Simulation summary

NpCl3 [P63/m], +1.5% uniaxial strain along [0001]
functional: DFT-HSE06
largest atomic spin magnetic moment: 3.950 μ_B

zircon-type gadolinium vanadate, under biaxial strain of +1.5% in the (100) plane
functional: DFT-PBEsol
largest atomic spin magnetic moment: 6.786 μ_B
energy difference ΔE with respect to the unstrained lattice: 5.322 meV per atom
avg. in-plane stress (+ = tension): 4.383 GPa

Pu2O2Te [#164]
functional: HSE12s
largest atomic spin magnetic moment: 4.346 μ_B

yttrium orthoferrite (YFeO3) [#99]
functional: DFT-HSE06
remark: not the ground state
largest atomic spin magnetic moment: 4.179 μ_B

MgV2O4 [#141], at 10 GPa
functional: DFT-PBEsol
largest atomic spin magnetic moment: 1.485 μ_B
lab value: MgV2O4 (I41/amd) at ambient pressure: ordered moment = 0.7 μB (for V, neutron diffraction)

VHf2Pt2S10 [#164]
functional: r2SCAN+D3(BJ)
largest atomic spin magnetic moment: 1.324 μ_B

coloradoite (mercury telluride), Ge substitutional on Te, 1 in every 27 substituted
functional: B1WC
largest atomic spin magnetic moment: 0.163 μ_B

MnIn2S2Se2 [#1], using the MnGa2S2Se2 cell parameters
functional: DFT-r2SCAN
largest atomic spin magnetic moment: 4.252 μ_B

NaBVO4 [#82]
functional: LDA+U
largest atomic spin magnetic moment: 0.963 μ_B

SrV2O5 [#59]
functional: LDA+U
largest atomic spin magnetic moment: 0.971 μ_B

nickel gallium sulfide (NiGa2S4) [#12], under biaxial strain of -1.5% in the (001) plane
functional: r2SCAN+D3(BJ)
largest atomic spin magnetic moment: 1.331 μ_B

Cr2Se2ClI [#25], under biaxial strain of +3% in the (001) plane
functional: r2SCAN+SOC
largest atomic spin magnetic moment: 3.201 μ_B
largest absolute orbital contribution to an atom's magnetic moment: 0.019 μ_B

α-nickel molybdate [#12]
functional: MVS
largest atomic spin magnetic moment: 1.659 μ_B
lab value: ordered moment = 1.62 μB (for Ni, 1.5 K, neutron powder diffraction)

CuMnOF3 [#4]
functional: PBE+U
largest atomic spin magnetic moment: 3.930 μ_B

Ti4CrWAl2Ga2 [#6], (4,4) superlattice
functional: DFT-r2SCAN
remark: doubtful: differences from other cells or methods may come from unequal k-meshes, smearings or other settings
largest atomic spin magnetic moment: 3.579 μ_B

Mn2CoAl [#216], -1% uniaxial deformation along [001]
functional: HLE17
largest atomic spin magnetic moment: 3.761 μ_B